Simulation summary

- rhombohedral CaO6PbSrZr (R3), ε_[1-100] = -1.6%, uniaxial: r²SCAN strain energy 2.071 meV per atom, uniaxial stress (tension positive) -2.947 GPa
- orthorhombic Ce3InPb2Pt2Rh (Amm2): r²SCAN spin contribution to the total magnetic moment with SOC 1.26 μB per formula unit
- tetragonal InMg2NbRh4 (P4/mmm): r²SCAN ⟨q_Bader⟩(Mg) 1.60 e, ⟨q_Bader⟩(Nb) 1.34 e, ⟨q_Bader⟩(Rh) -1.24 e, ⟨q_Bader⟩(In) 0.44 e
- NaLaGa4S8 (Fddd), Mg on Ga's site, site 32h at 0.09 0.3 0.25: r²SCAN with HSE06 band edges emission linewidth at 300 K for electron capture by the 0 charge state 0.45 eV
- tetragonal BeCd4S5 (I-4), Va(Be) defect: r²SCAN with HSE06 band edges (remark: further charges may be stable) unpaired electron count at charge +4 0.00, unpaired electron count at charge +2 0.00, unpaired electron count at charge 0 0.00, unpaired electron count at charge -1 1, unpaired electron count at charge -2 0.00
- SrCa2(TeO3)3 (P21): r²SCAN ⟨q_Bader⟩(Sr) 1.66 e, ⟨q_Bader⟩(Ca) 1.65 e, ⟨q_Bader⟩(Te) 2.26 e, ⟨q_Bader⟩(O) -1.30 e
- hexagonal BaNiO3 (P63mc), (10-10) in-plane biaxial strain of +2%: r²SCAN V/N 13.6 Å³/atom [experimental value: unstrained BaNiO3 (P63mc): volume 13.20 Å³/atom (diffraction)]
- monoclinic As2Sr (P21/m): HSEsol V/N 24.9 Å³/atom
- CoNi2Cu (R3m): r²SCAN net magnetization 0.79 Bohr magnetons per atom
- monoclinic FeIMnSe2 (P21/c): r²SCAN+rVV10 volumetric mass density 5.21 g/cm3, energy relative to competing phases 73 meV per atom, crystal binding energy relative to isolated atoms 3.60 eV per atom
- cubic Al4CdY (F-43m): MS2 average DOS within approximately ±0.2 eV of the Fermi level 0.672 states/eV per atom
- triclinic C28H30O2S2 (P-1): rVV10 electron effective mass m* 1.86 mₑ
- triclinic Ag3O8P2 (P1): r²SCAN energy above hull (E_hull) 92 meV per atom, crystal binding energy relative to isolated atoms 4.23 eV per atom, volumetric mass density 4.50 g/cm3
- orthorhombic Ga4La2ScZn3 (C222), Au(Zn) defect (4-fold site), 1 out of 9: HSE06 substitution energy -0.72 eV
- orthorhombic Cu3Er2S5Tl (Cmcm): r²SCAN thallium 6s occupation number per atom 1.9, thallium 6s band centre (filled states only, valence band top at zero) -4.83 eV, thallium 6p occupation number per atom 0.9, erbium 5d occupation number per atom 2.0, copper 3d occupation number per atom 9.7, copper 3d band centre (filled states only, valence band top at zero) -2.03 eV
- UNiSn5 (P4/mmm): PET-OMat-S (machine-learned potential) bulk modulus K 65 GPa